| compound | symmetry | case | theory | remark | result | experiment |
|---|---|---|---|---|---|---|
| GaAu7Sr2 | P-4m2, tetragonal | - | r2SCAN meta-GGA | - | mean atoms-in-molecules (AIM) basin volume for Sr 18.7 Å3; mean atoms-in-molecules (AIM) basin volume for Au 24.3 Å3; mean atoms-in-molecules (AIM) basin volume for Ga 16.9 Å3 | - |
| Rh3Bi12Cl2 | Fddd | - | r2SCAN+rVV10 | - | ΔE_f -0.3 eV/atom | - |
| Sc5Ga2O2 | Imma | - | r2SCAN, harmonic | - | lowest zone-centre optical mode frequency calculated with r2SCAN (negative if imaginary) 34 cm-1; highest Γ-point phonon frequency without LO-TO splitting (r2SCAN) 548 cm-1; r2SCAN frequency of the softest cell-doubling mode (imaginary shown as negative) 11 cm-1; softest unstable phonon frequency calculated with the r2SCAN functional (negative, or 0 if there is none) 0 cm-1; highest phonon frequency calculated with r2SCAN 548 cm-1; average phonon frequency ⟨ω⟩ calculated with r2SCAN 238 cm-1 | - |
| Y4Hf3 | I4/mmm | - | r2SCAN meta-GGA | - | volume 28 A^3/atom | - |
| Pd3Cs2Se4 | Fmmm, orthorhombic | negative charge carriers (e⁻) | HSE06 + SOC | - | Seebeck coefficient S at T = 300 K and doping concentration 1e+18 cm⁻³ -622 μV/K; Seebeck coefficient S at T = 300 K and doping concentration 1e+19 cm⁻³ -425 μV/K; Seebeck coefficient S at T = 300 K and doping concentration 1e+20 cm⁻³ -238 μV/K; Seebeck coefficient S at T = 300 K and doping concentration 1e+21 cm⁻³ -79 μV/K | - |
| NbBaS3 | P63/mmc, hexagonal | (10-11) facet, top layer a half layer of S, then Nb and, on the other side, top layer a half layer of S, then BaS | r2SCAN meta-GGA | - | surface energy averaged over both terminations 0.49 J m⁻²; average isotropic surface stress (positive = tensile) 0.6 N/m | - |
| 3R-NbS2 | R3m | -0.5% biaxial strain in the (0001) plane | GFN1-xTB (tight binding) | doubtful: it relaxed to a cell whose proportions differ from the given one's by over 8%; without LO-TO splitting | highest Γ-point phonon frequency 346 cm-1 | unstrained NbS2 (3-layer polytype, R3m): highest zone-centre phonon = 450 cm⁻¹ (Raman spectroscopy) |
| Co3PtNbTa | R3m, rhombohedral | - | MS1 | - | electronic density of states near the Fermi level (within about 0.2 eV) 1.062 states/eV per atom | - |
| Ga2In2S3Se | P3m1, trigonal | P = 3 GPa | DFT-LDA | - | volume 22 A^3/atom | - |
| Re3VZr2 | R-3m, rhombohedral | - | r2SCAN meta-GGA | - | volume 17 A^3/atom | - |
| La2CuSiAl6 | P4mm | - | DFT (PBEsol) | - | ΔE_f -0.4 eV/atom | - |
| GaAlNP | P3m1 | -2.25% uniaxial strain along [11-20] | DFT-LDA | - | lowest q = 0 optical phonon frequency ν_opt (minus sign if imaginary) 66.87 cm-1 | - |
| ZrAg2Se3 | P1, triclinic | - | r2SCAN meta-GGA | - | band gap pressure coefficient -35.5 meV/GPa; computed volume deformation potential of the band gap a_V 1.60 eV; bulk modulus under hydrostatic loading 45.1 GPa | - |
| PdCsCl3 | Ibam, orthorhombic | valence-band holes | r2SCAN + SOC | The undoped crystal's own electrons and holes change the coefficient by 10 μV/K or more up to 10¹⁸ per cm³ at 900 K, and the second set's often at heavier doping and lower temperature too. Those values hang on the gap, and on giving electrons and holes the same relaxation time. r2SCAN usually makes a gap too narrow. HSE06 gives these bands a gap of 3.05 eV; The holes are so heavy that they may hop rather than move in bands, which the calculation assumes | Seebeck coefficient S at T = 300 K and doping concentration 1e+18 cm⁻³ 693 μV/K; Seebeck coefficient S at T = 300 K and doping concentration 1e+19 cm⁻³ 494 μV/K; Seebeck coefficient S at T = 300 K and doping concentration 1e+20 cm⁻³ 297 μV/K; Seebeck coefficient S at T = 300 K and doping concentration 1e+21 cm⁻³ 108 μV/K | - |
| Sc2SbTe | P63/mmc | - | Eliashberg theory (on r2SCAN's linear response, with PBEsol's spin-orbit correction) | - | γ (r2SCAN, with SOC correction if any) 7.98 mJ/(mol K²); r2SCAN superconducting critical temperature from the anisotropic Eliashberg equations with any spin–orbit coupling (SOC) correction applied 0.0 K; electron-phonon coupling strength 0.27; r2SCAN-based isotropic Migdal–Eliashberg critical temperature corrected for spin-orbit interaction where applicable 0.0 K; electron–phonon coupling constant times mean square phonon energy (r2SCAN, including any spin–orbit correction) 115 meV²; α²F-weighted log-average phonon energy from r2SCAN, including any correction for SOC 17.6 meV | - |
| Y4Sb2TeSe | P2/m | - | r2SCAN+rVV10 | - | Fermi-level density of states 0.38 per eV per atom | - |